Simulation summary

r²SCAN+U shifted to the HSE06 gap gives triclinic Ba2MgV2Si4O14 (space group P1) a RI (long-wavelength limit) of 1.76, an ε_inf of 3.09, a n(589 nm) of 1.83, a zero-frequency electronic birefringence Δn(0) of 0.142, a birefringence at a wavelength of 589 nm of 0.291 and a direct optical absorption onset E_onset at 1 μm⁻¹ of 2.55 eV.
r²SCAN+rVV10 shifted to the HSE06 gap gives Na2TlOsBr8 (space group P2/m) a RI (long-wavelength limit) of 2.49, an ε_inf of 6.18, a zero-frequency electronic birefringence Δn(0) of 0.849, a birefringence at a wavelength of 589 nm of 2.099, a direct optical absorption onset E_onset at 1 μm⁻¹ of 1.08 eV and a theoretical blueshift of the absorption onset from the bandgap of 0.07 eV.
r²SCAN shifted to the HSE06 gap gives cubic Ba2RhPaO6 (space group Fm-3m) a RI (long-wavelength limit) of 2.22, an ε_inf of 4.91, a n(589 nm) of 2.28, an Abbe number of 25, a direct optical absorption onset E_onset at 1 μm⁻¹ of 3.92 eV and a theoretical blueshift of the absorption onset from the bandgap of 0.12 eV.
r²SCAN+rVV10 shifted to the HSE06 gap gives orthorhombic Se (selenium) (space group C2221) a RI (long-wavelength limit) of 2.84, an ε_inf of 8.08, a n(589 nm) of 3.45, a zero-frequency electronic birefringence Δn(0) of 0.381, a birefringence at a wavelength of 589 nm of 0.697 and a direct optical absorption onset E_onset at 1 μm⁻¹ of 2.27 eV. In the lab, Se (amorphous) shows an electronic permittivity of 5.95 (square of refractive index). In the lab, Se (amorphous, glassy) shows a refractive index of 2.94 (at 400 nm). In the lab, Se (trigonal, P3121) shows a size of the birefringence of 1.04.
r²SCAN+U shifted to the HSE06 gap predicts that monoclinic BiMnGeO5 (space group C2/c) has a RI (long-wavelength limit) of 2.15, an ε_inf of 4.63, a n(589 nm) of 2.23, a zero-frequency electronic birefringence Δn(0) of 0.087, a birefringence at a wavelength of 589 nm of 0.100 and an Abbe number of 20.
r²SCAN+rVV10 shifted to the HSE06 gap gives rhombohedral Cs2KNp3S8 (space group R3m) a RI (long-wavelength limit) of 2.37, an ε_inf of 5.61, a n(589 nm) of 2.23, a zero-frequency electronic birefringence Δn(0) of 0.406, a birefringence at a wavelength of 589 nm of 0.087 and a direct optical absorption onset E_onset at 1 μm⁻¹ of 1.36 eV.
r²SCAN+rVV10 shifted to the HSE06 gap gives P2TeSe6 (space group R3) a RI (long-wavelength limit) of 3.41, an ε_inf of 11.6, a n(589 nm) of 5.21, a zero-frequency electronic birefringence Δn(0) of 0.455, a birefringence at a wavelength of 589 nm of 1.290 and a direct optical absorption onset E_onset at 1 μm⁻¹ of 2.01 eV.
r²SCAN+rVV10 shifted to the HSE06 gap predicts that tetragonal Mg(BC4N4)2·2H2O (space group I-42d) has a RI (long-wavelength limit) of 1.56, an ε_inf of 2.43, a n(589 nm) of 1.58, a zero-frequency electronic birefringence Δn(0) of 0.009, a birefringence at a wavelength of 589 nm of 0.010 and an Abbe number of 52.
r²SCAN shifted to the HSE06 gap predicts that K2BeH4 (space group Pnma) has a RI (long-wavelength limit) of 1.62, an ε_inf of 2.62, a n(589 nm) of 1.65, a zero-frequency electronic birefringence Δn(0) of 0.002, a birefringence at a wavelength of 589 nm of 0.002 and an Abbe number of 32.
r²SCAN+U shifted to the HSE06 gap predicts that tetragonal MgFeAlO4 (space group P4122) has a RI (long-wavelength limit) of 1.87, an ε_inf of 3.50, a n(589 nm) of 1.91, a zero-frequency electronic birefringence Δn(0) of 0.004, a birefringence at a wavelength of 589 nm of 0.003 and an Abbe number of 27.
r²SCAN+rVV10 shifted to the HSE06 gap predicts that orthorhombic KAg2Cl3 (space group Cmcm) has a RI (long-wavelength limit) of 1.76, an ε_inf of 3.08, a n(589 nm) of 1.79, a zero-frequency electronic birefringence Δn(0) of 0.066, a birefringence at a wavelength of 589 nm of 0.072 and an Abbe number of 29.
r²SCAN+U shifted to the HSE06 gap predicts that Sr2FeMoO6 (space group P21/c) has a RI (long-wavelength limit) of 2.73, an ε_inf of 7.48, a n(589 nm) of 1.79, a zero-frequency electronic birefringence Δn(0) of 0.380, a birefringence at a wavelength of 589 nm of 0.625 and a direct optical absorption onset E_onset at 1 μm⁻¹ of 1.11 eV.
r²SCAN shifted to the HSE06 gap gives trigonal RaBAsO5 (space group P3121) a RI (long-wavelength limit) of 1.70, an ε_inf of 2.91, a n(589 nm) of 1.72, a zero-frequency electronic birefringence Δn(0) of 0.020, a birefringence at a wavelength of 589 nm of 0.020 and an Abbe number of 64.
r²SCAN+U+rVV10 shifted to the HSE06 gap predicts that K3MgMn2Cl9 (space group P-3m1) has a RI (long-wavelength limit) of 1.72, an ε_inf of 2.94, a n(589 nm) of 1.74, a zero-frequency electronic birefringence Δn(0) of 0.000, a birefringence at a wavelength of 589 nm of 0.000 and an Abbe number of 41.
r²SCAN shifted to the HSE06 gap gives monoclinic Ba6PtO5 (space group C2/m) a RI (long-wavelength limit) of 2.25, an ε_inf of 5.06, a n(589 nm) of 2.41, a zero-frequency electronic birefringence Δn(0) of 0.010, a birefringence at a wavelength of 589 nm of 0.026 and an Abbe number of 9.1.
r²SCAN+rVV10 shifted to the HSE06 gap predicts that monoclinic Ba6Bi2SbN (space group P21/c) has a RI (long-wavelength limit) of 3.02, an ε_inf of 9.12, a n(589 nm) of 3.73, a zero-frequency electronic birefringence Δn(0) of 0.112, a birefringence at a wavelength of 589 nm of 0.360 and a direct optical absorption onset E_onset at 1 μm⁻¹ of 1.23 eV.
r²SCAN+rVV10 shifted to the HSE06 gap gives monoclinic L-histidine (C6H9N3O2) a RI (long-wavelength limit) of 1.68, an ε_inf of 2.81, a n(589 nm) of 1.70, a zero-frequency electronic birefringence Δn(0) of 0.181, a birefringence at a wavelength of 589 nm of 0.194 and an Abbe number of 42.
r²SCAN+U shifted to the HSE06 gap gives triclinic NaNiHP2O7 (space group P-1) a RI (long-wavelength limit) of 1.63, an ε_inf of 2.66, a n(589 nm) of 1.64, a zero-frequency electronic birefringence Δn(0) of 0.048, a birefringence at a wavelength of 589 nm of 0.050 and an Abbe number of 71.
r²SCAN shifted to the HSE06 gap predicts that InGaF6 (space group P-31c) has a RI (long-wavelength limit) of 1.48, an ε_inf of 2.18, a n(589 nm) of 1.49, a zero-frequency electronic birefringence Δn(0) of 0.005, a birefringence at a wavelength of 589 nm of 0.005 and an Abbe number of 85.
r²SCAN shifted to the HSE06 gap gives monoclinic ZnVO3F (space group P21/m) a RI (long-wavelength limit) of 2.19, an ε_inf of 4.78, a n(589 nm) of 2.28, a zero-frequency electronic birefringence Δn(0) of 0.222, a birefringence at a wavelength of 589 nm of 0.244 and an Abbe number of 17.
r²SCAN+rVV10 shifted to the HSE06 gap predicts that orthorhombic KCuPuSe3 (space group Cmcm) has a RI (long-wavelength limit) of 2.92, an ε_inf of 8.55, a n(589 nm) of 2.29, a zero-frequency electronic birefringence Δn(0) of 0.854, a birefringence at a wavelength of 589 nm of 0.409 and a direct optical absorption onset E_onset at 1 μm⁻¹ of 1.29 eV.
r²SCAN+rVV10 shifted to the HSE06 gap gives monoclinic ZnInGaTe2S2 (space group C2) a RI (long-wavelength limit) of 2.67, an ε_inf of 7.13, a n(589 nm) of 2.98, a zero-frequency electronic birefringence Δn(0) of 0.114, a birefringence at a wavelength of 589 nm of 0.173 and a direct optical absorption onset E_onset at 1 μm⁻¹ of 2.24 eV.
r²SCAN shifted to the HSE06 gap predicts that CoZr2S4 (space group Cm) has a RI (long-wavelength limit) of 3.88, an ε_inf of 15.0, a n(589 nm) of 3.93, a zero-frequency electronic birefringence Δn(0) of 0.414, a birefringence at a wavelength of 589 nm of 0.484 and a direct optical absorption onset E_onset at 1 μm⁻¹ of 1.05 eV.
r²SCAN+U shifted to the HSE06 gap predicts that monoclinic K2WF7 (space group C2/c) has a RI (long-wavelength limit) of 1.51, an ε_inf of 2.27, a n(589 nm) of 1.51, a zero-frequency electronic birefringence Δn(0) of 0.021, a birefringence at a wavelength of 589 nm of 0.058 and a direct optical absorption onset E_onset at 1 μm⁻¹ of 5.69 eV.
r²SCAN+rVV10 shifted to the HSE06 gap gives hexagonal KPb2(CO3)2F (space group P63/mmc) a RI (long-wavelength limit) of 1.89, an ε_inf of 3.56, a n(589 nm) of 1.93, a zero-frequency electronic birefringence Δn(0) of 0.204, a birefringence at a wavelength of 589 nm of 0.221 and an Abbe number of 32.
r²SCAN shifted to the HSE06 gap + SOC gives rhombohedral Bi2Se2S (space group R3m) a RI (long-wavelength limit) of 4.37, an ε_inf of 19.1, a n(589 nm) of 5.23, a zero-frequency electronic birefringence Δn(0) of 0.422, a birefringence at a wavelength of 589 nm of 0.213 and a direct optical absorption onset E_onset at 1 μm⁻¹ of 0.55 eV.
r²SCAN+rVV10 shifted to the HSE06 gap predicts that Rb2PuI4Br2 (space group C2/m) has a RI (long-wavelength limit) of 2.05, an ε_inf of 4.20, a n(589 nm) of 2.30, a zero-frequency electronic birefringence Δn(0) of 0.115, a birefringence at a wavelength of 589 nm of 0.415 and a direct optical absorption onset E_onset at 1 μm⁻¹ of 1.72 eV.
r²SCAN shifted to the HSE06 gap predicts that sillenite-type Bi12TiO20 has a RI (long-wavelength limit) of 2.33, an ε_inf of 5.44, a n(589 nm) of 2.43, an Abbe number of 19, a direct optical absorption onset E_onset at 1 μm⁻¹ of 3.95 eV and a theoretical blueshift of the absorption onset from the bandgap of 0.43 eV. In experiments on Bi12TiO20 (I23), the refractive index is 2.56.
r²SCAN shifted to the HSE06 gap gives tetragonal K3RuO4F (space group I4/mcm) a RI (long-wavelength limit) of 1.79, an ε_inf of 3.19, a n(589 nm) of 1.85, a zero-frequency electronic birefringence Δn(0) of 0.057, a birefringence at a wavelength of 589 nm of 0.075 and a direct optical absorption onset E_onset at 1 μm⁻¹ of 2.78 eV.
r²SCAN+U shifted to the HSE06 gap predicts that Ca2MnTaO6 (space group P21/m) has a RI (long-wavelength limit) of 2.11, an ε_inf of 4.43, a n(589 nm) of 2.19, a zero-frequency electronic birefringence Δn(0) of 0.135, a birefringence at a wavelength of 589 nm of 0.213 and a direct optical absorption onset E_onset at 1 μm⁻¹ of 2.74 eV.
r²SCAN shifted to the HSE06 gap predicts that LaAg(SeO4)2 (space group P-1) has a RI (long-wavelength limit) of 1.80, an ε_inf of 3.25, a n(589 nm) of 1.83, a zero-frequency electronic birefringence Δn(0) of 0.050, a birefringence at a wavelength of 589 nm of 0.052 and an Abbe number of 46.
r²SCAN+rVV10 shifted to the HSE06 gap predicts that LiTlI4 (space group I-4) has a RI (long-wavelength limit) of 2.25, an ε_inf of 5.05, a n(589 nm) of 2.69, a zero-frequency electronic birefringence Δn(0) of 0.006, a birefringence at a wavelength of 589 nm of 0.075 and a direct optical absorption onset E_onset at 1 μm⁻¹ of 2.17 eV.